Calculated properties

We ran r²SCAN+rVV10 with HSE06 band edges on a vacancy on the Ba sublattice in BaMg5Bi4 (space group P-3m1) (in the growth limit that most favours this defect) and found that its E_form at the VBM (q = 0) is 1.22 eV, its E_form at the VBM (q = -1) is 1.22 eV and its E_form at the VBM (q = -2) is 1.25 eV. When the (010) surface of Nb2Te3O11 (space group P21212) (ending in O over Te, from the bulk band edges) is calculated with DFT-HSE06, the E_vac − E_VBM is 8.21 eV. When Ti5NbIr2 (space group P-4m2) is calculated with DFT-r2SCAN, the partial DOS of Ti 3d states at EF per eV and Ti atom is 0.96, the partial DOS of Nb 4d states at EF per eV and Nb atom is 0.79 and the partial DOS of Ir 5d states at EF per eV and Ir atom is 0.32. We ran DFT-r2SCAN on YAuGa6 (space group P4/mmm) and found that its average Bader volume of Y is 17.9 Å³, its average Bader volume of Au is 23.1 Å³ and its average Bader volume of Ga is 18.6 Å³. When AgBi2PO6 (space group P2/m) is calculated with DFT (LDA), the highest Γ-point phonon frequency of the simulation cell is 608.4 cm⁻¹. We ran r²SCAN+U on a (011) slab of iron orthotantalate (FeTaO4) (space group P2/c) (terminated by O over Fe) and found that its local moment on the iron atoms nearest the surface is 3.77 μB. When LiIn3Mn4Sn4 (space group I4mm) is calculated with DFT-PBEsol, the DOS near EF (about ±0.4 eV) is 0.659 states/eV per atom, the electron spin polarization in an energy window around EF is -17.37 %, the G_Hill is 28.66 GPa, the E_Hill is 71.81 GPa, the highest Γ-point phonon frequency of the simulation cell is 326.9 cm⁻¹ and the maximum atom-resolved spin moment is 3.009 μB. When BaPd(IO3)4 (space group P1) is calculated with rVV10, the atomic volume is 16.7 A^3/atom. As measured, BaPd(IO3)4 (P1) has a volume of 16.60 Å³/atom (293 K, diffraction).